crystal & space group & system & theory & remark & result & expt. \\
\hline
Ta2Be2Ge & P4/mbm & non-spin-polarized & r²SCAN & - & density 11.60 g/cm³; cohesive energy 5.65 eV/atom; states at Fermi level 0.515 per eV per atom & - \\
Cs3CuCoO5 & C2/m & - & PBEsol & - & formation energy -1.19 eV/atom & - \\
PtS2 & - & sheet, two layers, turned 180°, S over a deeper S & PBE+D3(BJ) & - & binding energy of the two layers 0.462 J/m² & - \\
TlBiO2 & C2/c & (010) surface & r²SCAN+rVV10 & - & surface semilocal ionisation energy 4.55 eV; surface semilocal electron affinity 3.19 eV & - \\
Ca2IrAl & R3m & - & r²SCAN & - & density 4.31 g/cm³; energy above competing phases 38 meV/atom; cohesive energy 4.25 eV/atom; states at Fermi level 0.61 per eV per atom & - \\
Lu2ScAu2 & P4/mbm & - & LDA & - & volume 21.4 Å³/atom & - \\
SrN2 & I4/mmm & - & r²SCAN & - & largest atomic moment 0.27 μB; magnetisation 0.00 T; lead of parallel spins over the best other order -65 meV per magnetic atom & - \\
Zr4PtCu & I422 & - & r²SCAN & - & density 8.79 g/cm³; energy above competing phases -2 meV/atom; cohesive energy 5.87 eV/atom; states at Fermi level 0.91 per eV per atom & - \\
Cs2Cu5Au13 & C2/m & - & PBE & - & volume 22.8 Å³/atom & - \\
Pt2AlTaO8 & Immm & - & a learned potential, quasi-harmonic to first order, on a structure that the potential relaxed and DFT didn't & - & mean linear thermal expansion at 300 K by a learned potential 2.7 10⁻⁶/K; mean linear thermal expansion from 300 to 1000 K by a learned potential 4.1 10⁻⁶/K; mean Grüneisen parameter at 300 K by a learned potential 0.75; thermal pressure coefficient at 300 K by a learned potential 2.04 MPa/K; thermal expansion along a at 300 K by a learned potential 1.8 10⁻⁶/K; thermal expansion along b at 300 K by a learned potential 2.5 10⁻⁶/K & - \\
Cs2BrClF2 & Cmmm & - & DD-r²SCANH with spin-orbit coupling & - & excess of the least direct gap over the band gap by DD-r2SCANH 0.07 eV & - \\
LiPF6 & R-3 & - & r²SCAN & - & density 2.95 g/cm³; energy above competing phases -73 meV/atom; cohesive energy 4.24 eV/atom & density = 2.84 g/cm³ \\
FeNi2Pt & P4_2/mmc & - & r²SCAN+rVV10 & - & volume 12.1 Å³/atom & - \\
SrGeO4H2 & I-42d & - & r²SCAN & - & density 4.16 g/cm³; energy above competing phases 7 meV/atom; cohesive energy 4.68 eV/atom & - \\
CoNi5Pt2 & P4/mmm & - & r²SCAN & - & largest atomic moment 2.11 μB; magnetisation 0.82 T; size of the spin polarisation at Fermi level 69 %; lead of parallel spins over the best other order 37 meV per magnetic atom & - \\
MnTcO3 & R3c & - & HSE06 & - & volume 10.9 Å³/atom & - \\
D019 Ti3In & - & - & rev-vdW-DF2 & doubtful: it includes the strain energy of another functional's geometry & formation energy -0.15 eV/atom & - \\
TiCuGe & Pnma & - & r²SCAN+rVV10 & - & volume 14.2 Å³/atom & - \\
KAu5 & P6/mmm & - & r²SCAN & - & density 13.25 g/cm³; cohesive energy 3.24 eV/atom; states at Fermi level 0.22 per eV per atom & - \\
Sr2Ag2In & P4/mbm & - & r²SCAN & - & volume 28.9 Å³/atom & - \\
Ge & - & at 3 GPa & MS2 & - & volume 22.0 Å³/atom & Ge (Fd-3m) at ambient pressure: volume = 22.64 Å³/atom (298 K, diffraction) \\
YbAg2Si2 & I4/mmm & - & PBEsol, Reuss's bound at 300 K & - & Reuss bulk modulus at 300 K by PBEsol 92 GPa & - \\
BeTa2Se2 & P-3m1 & - & optB86b-vdW & - & density 9.51 g/cm³; energy above competing phases 192 meV/atom; states at Fermi level 0.28 per eV per atom & - \\
La2Mo5O2N7 & P4/mmm & - & r²SCAN & - & density 7.59 g/cm³; cohesive energy 5.94 eV/atom; states at Fermi level 0.16 per eV per atom & - \\
PaRhSn & F-43m & - & PBEsol & - & mean linear thermal expansion at 300 K in the full quasi-harmonic approximation by PBEsol 9.6 10⁻⁶/K; share of the other modes' expansion at 300 K that stiffening modes cancel, by PBEsol 0.0 % & - \\
NaLaRuH6 & F-43m & - & DD-r²SCANH with spin-orbit coupling & - & calculated band gap 4.24 eV & - \\
BaMn3O4 & Ama2 & - & r²SCAN+U & - & density 4.92 g/cm³; energy above competing phases 97 meV/atom & - \\
ZnSeO3 & Pnma & - & HSE06 & - & calculated band gap 5.18 eV & - \\
Hf2TiZrN4 & I-4m2 & - & PBEsol & - & resistivity at 300 K 18.4 μΩ cm & - \\
KMn2PSe & I4mm & - & r²SCAN+rVV10 & - & formation energy -0.91 eV/atom & - \\
MgAu2SiS4 & Pmn2_1 & two-dimensional (2D) nanosheet, 2 ML & PBE+D3(BJ) & - & cleavage energy 0.48 J/m2 & - \\
CaMgZn4As4 & P-1 & neutral As-on-Zn antisite (4-fold site), 30-atom cell, from the pure elements & MACE-MPA-0 (machine-learned potential) & - & formation energy 1.52 eV & - \\